Computed values

Crystal  Symmetry  System  Theory  E_form [eV atom⁻¹]  experiment
half-Heusler TiCoSb  F-43m  -  DFT-PBE  -0.66  -
PbAl2C2  #164  -  SevenNet-l3i5 (machine-learned potential)  0.37  -
CuS2  #4  -  DFT-PBE  -0.03  -
KTmS2  R-3m  -  DFT-HSE06  -2.08  -
BaSrPd  R3  no spin  r²SCAN+rVV10  -0.40  -
rocksalt LaS  -  -  DFT-r2SCAN  -2.46  formation enthalpy -456 kJ/mol (298 K)
VO(AsO4)  #15  -  r²SCAN+rVV10  -1.87  -
TbNi2GeP  #107  -  DFT-r2SCAN  -0.93  -
Ti2NbSbTe5  #8  -  r²SCAN+D4  -0.60  -
LiCu2PS4  #31  -  DFT-r2SCAN  -0.61  -
CdSn4Te5  #166  -  r²SCAN+rVV10  -0.30  -
LaPd2  #191  -  DFT-PBEsol  -0.68  -
LaCuSnS3  #63  -  DFT-r2SCAN  -1.24  -
half-Heusler LiInGe  #216  -  DFT-PBEsol  -0.26  -
β-SrSi2  -  -  PET-OMAD-S (machine-learned potential)  -0.43  formation enthalpy -120.9 kJ/mol (298 K, Knudsen effusion mass spectrometry and weight loss)
Li2CrAs2  #122  -  DFT-PBE  -0.33  -